First-principles data

| formula | space group | case | method | result | observed |
|---|---|---|---|---|---|
| orthorhombic RuAl₆ | Cmcm | Ge_Ru center, 1 out of 4 | r2SCAN | unit-cell parameter a 7.608 Å; lattice parameter b 6.622 Å; cell parameter along the c axis 8.844 Å; average distance from the dopant site to its 10 nearest neighbors 2.738 Å; relative change in mean atomic volume 2.536 % | - |
| full-Heusler Ru₂TiSn | - | - | optB88-vdW | unit-cell parameter a 6.289 Å | - |
| covellite CuS | P6₃/mmc | - | PBE | unit-cell parameter a 3.806 Å; cell parameter along the c axis 16.527 Å | a = 3.792, c = 16.34 Å (covellite) |
| pyrochlore Gd₂Sn₂O₇ | - | Cl_O center (next to 4 Gd), 1 out of 28 | PBEsol | unit-cell parameter a 10.56 Å; average distance from the dopant site to its 4 nearest neighbors 2.514 Å; relative change in mean atomic volume 3.106 % | - |
| Nb4GaS8 | F-43m | at 2 GPa | r2SCAN | unit-cell parameter a 9.953 Å; crystal density 4.701 g/cc; nearest-neighbor distance averaged over all atoms 2.356 Å; distance from gallium to the closest atom in its first coordination shell 2.283 Å; maximum distance from Ga to its first-shell neighbors 2.283 Å; ΔV/V -2.151 % | Nb4GaS8 (F-43m) at ambient pressure: a = 9.987 Å (50 K, diffraction) |
| orthorhombic TaO₂ | Fmm2 | - | r2SCAN+D3(BJ) | unit-cell parameter a 2.932 Å; lattice parameter b 9.942 Å; cell parameter along the c axis 5.149 Å; crystal density 9.424 g/cc; nearest-neighbor distance averaged over all atoms 2.011 Å | TaO2 (phase not stated): density 10 g/cm³ (tetragonal) |
| orthorhombic Sc₃InAl₂N₆ | Pmmm | - | r2SCAN | unit-cell parameter a 3.086 Å; lattice parameter b 4.429 Å; cell parameter along the c axis 9.349 Å | - |
| cubic Pd₂ZrGa | Fm3̄m | - | vdW-DF2 | unit-cell parameter a 6.642 Å | a = 6.375 Å (polycrystal, powder XRD) |
| ScHfZnIn | P4mm | - | r2SCAN | unit-cell parameter a 3.173 Å; cell parameter along the c axis 7.886 Å; crystal density 8.440 g/cc; nearest-neighbor distance averaged over all atoms 2.929 Å | - |
| tetragonal Ta₃WMo₄ | P4/mmm | - | r2SCAN | unit-cell parameter a 3.204 Å; cell parameter along the c axis 12.85 Å | - |
| monoclinic Cu₂HgSiSeS₂Te | Cm | - | HSE06 | unit-cell parameter a 8.175 Å; lattice parameter b 8.067 Å; cell parameter along the c axis 6.754 Å; crystal density 5.786 g/cc; nearest-neighbor distance averaged over all atoms 2.317 Å; angle between the a and c axes of the conventional cell 126.2 ° | - |
| W2MoGe3Si3 | Fmm2 | Ga substituting for Si (next to 1 Ge, 4 Mo, 4 Si and 1 W), 1 in 12 | r2SCAN | unit-cell parameter a 4.619 Å; lattice parameter b 4.618 Å; cell parameter along the c axis 24.11 Å; average distance from the dopant site to its 10 nearest neighbors 2.661 Å; relative change in mean atomic volume 0.445 % | - |
| hexagonal ZrRuSi | P6̄2m | under uniaxial strain of +4.5% in the [112̄0] direction | r2SCAN | unit-cell parameter a 6.718 Å; cell parameter along the c axis 3.636 Å; crystal density 7.535 g/cc; nearest-neighbor distance averaged over all atoms 2.575 Å; distance from zirconium to the closest atom in its first coordination shell 2.725 Å; maximum distance from Zr to its first-shell neighbors 3.089 Å | unstrained ZrRuSi (P-62m): a = 6.684, c = 3.672 Å (diffraction) |
| InNbO4 | C2/m | Cd substituting for In, 1 in 6 | r2SCAN | unit-cell parameter a 13.32 Å; lattice parameter b 3.903 Å; cell parameter along the c axis 6.982 Å; average distance from the dopant site to its 6 nearest neighbors 2.265 Å; relative change in mean atomic volume 1.004 % | - |
| cubic ScIrNiIn | F4̄3m | - | r2SCAN | unit-cell parameter a 6.362 Å | - |
| Al3B3As4Sb2 | P3m1 | -1.5% biaxial strain in the (0001) plane | r2SCAN | unit-cell parameter a 3.753 Å; cell parameter along the c axis 19.19 Å; crystal density 4.656 g/cc; nearest-neighbor distance averaged over all atoms 2.276 Å; distance from antimony to the closest atom in its first coordination shell 2.274 Å; maximum distance from Sb to its first-shell neighbors 2.513 Å | - |
| monoclinic Ag₂CdSnSSe₃ | Cm | - | r2SCAN | unit-cell parameter a 8.349 Å; lattice parameter b 8.453 Å; cell parameter along the c axis 7.409 Å; crystal density 5.486 g/cc; nearest-neighbor distance averaged over all atoms 2.520 Å | - |
| monoclinic Sr₂TeI₂ | C2/m | - | HSE06+D3 | unit-cell parameter a 4.754 Å; cell parameter along the c axis 32.91 Å; crystal density 4.305 g/cc; nearest-neighbor distance averaged over all atoms 3.292 Å; average distance d_avg from Te to the 6 nearest atoms 3.352 Å | - |
| rhombohedral HgZn₄STe₄ | R3m | - | r2SCAN | unit-cell parameter a 4.287 Å; cell parameter along the c axis 52.76 Å; crystal density 5.960 g/cc; nearest-neighbor distance averaged over all atoms 2.577 Å | - |
| W2MoSiC4 | P3m1 | - | r2SCAN | unit-cell parameter a 3.117 Å; cell parameter along the c axis 22.98 Å; crystal density 9.271 g/cc; nearest-neighbor distance averaged over all atoms 1.965 Å; distance from silicon to the closest atom in its first coordination shell 1.886 Å; maximum distance from Si to its first-shell neighbors 1.937 Å | - |
| tetragonal Ba₂YAgO₄ | P4/mmm | 20 GPa | HSE06 | unit-cell parameter a 4.072 Å; cell parameter along the c axis 8.160 Å; crystal density 6.570 g/cc; nearest-neighbor distance averaged over all atoms 2.168 Å; distance from oxygen to the closest atom in its first coordination shell 1.908 Å; maximum distance from O to its first-shell neighbors 2.036 Å | - |
| orthorhombic LaAuS₂ | Pnnm | - | HSE06 | unit-cell parameter a 6.322 Å; lattice parameter b 7.326 Å; cell parameter along the c axis 4.445 Å; crystal density 6.453 g/cc; nearest-neighbor distance averaged over all atoms 2.464 Å | - |
| Cu2ZnPbSe4 | I-4 | at 6 GPa | r2SCAN | unit-cell parameter a 5.602 Å; cell parameter along the c axis 11.22 Å; crystal density 6.748 g/cc; nearest-neighbor distance averaged over all atoms 2.385 Å; distance from selenium to the closest atom in its first coordination shell 2.335 Å; maximum distance from Se to its first-shell neighbors 2.655 Å | - |
| trigonal Sr₂CdCl₆ | P3̄1m | 1.5 GPa | HSE06+D3 | unit-cell parameter a 7.223 Å; cell parameter along the c axis 5.564 Å; crystal density 3.305 g/cc; nearest-neighbor distance averaged over all atoms 2.704 Å; mean distance d_avg of the 3 nearest atoms from the Cl site 2.795 Å | - |
| ZnAs2 | P21/c | Hg substituting for Zn (site 2 of 2), 1 in 16 | r2SCAN | unit-cell parameter a 9.317 Å; lattice parameter b 7.704 Å; cell parameter along the c axis 8.044 Å; average distance from the dopant site to its 4 nearest neighbors 2.635 Å; relative change in mean atomic volume 1.028 % | - |
| trigonal SrOs₂O₆ | P3̄1m | +1.5% equibiaxial strain in (0001) | r2SCAN | unit-cell parameter a 5.384 Å; cell parameter along the c axis 5.022 Å; crystal density 7.428 g/cc; nearest-neighbor distance averaged over all atoms 2.021 Å; distance from osmium to the closest atom in its first coordination shell 1.954 Å; maximum distance from Os to its first-shell neighbors 1.954 Å | - |
| trigonal HfZr₂Se₆ | P3̄1c | -1% equibiaxial strain in (0001) | r2SCAN+D3(BJ) | unit-cell parameter a 6.467 Å; cell parameter along the c axis 12.41 Å; crystal density 6.166 g/cc; nearest-neighbor distance averaged over all atoms 2.661 Å; distance from zirconium to the closest atom in its first coordination shell 2.681 Å; maximum distance from Zr to its first-shell neighbors 2.681 Å | - |
| Hf4NbN4 | I4/m | at 5 GPa | r2SCAN | unit-cell parameter a 6.993 Å; cell parameter along the c axis 4.508 Å; crystal density 13.00 g/cc; nearest-neighbor distance averaged over all atoms 2.198 Å; distance from hafnium to the closest atom in its first coordination shell 2.193 Å; maximum distance from Hf to its first-shell neighbors 2.254 Å | - |
| cubic EuB₆ | Pm3̄m | - | LAK | unit-cell parameter a 4.174 Å | a = 4.18 Å (CaB6 type) |
| monoclinic GaTe | - | - | PBE+D3 | unit-cell parameter a 17.157 Å; lattice parameter b 4.102 Å; cell parameter along the c axis 10.368 Å; interaxial angle β 102.96 ° | a = 17.404, b = 4.077, c = 10.456 Å (on the paper's own axes) |
| Ca3WO6 | P21/c | - | PBE0 | unit-cell parameter a 5.531 Å; lattice parameter b 5.806 Å; cell parameter along the c axis 9.712 Å; interaxial angle β 124.50 ° | a = 5.54, b = 5.79 Å (powder XRD, on the paper's own axes) |
| monoclinic HFeOSe | Pm | -1% equibiaxial strain in (010) | r2SCAN | unit-cell parameter a 5.853 Å; lattice parameter b 3.129 Å; cell parameter along the c axis 6.009 Å; crystal density 4.609 g/cc; nearest-neighbor distance averaged over all atoms 1.619 Å; distance from iron to the closest atom in its first coordination shell 1.813 Å | - |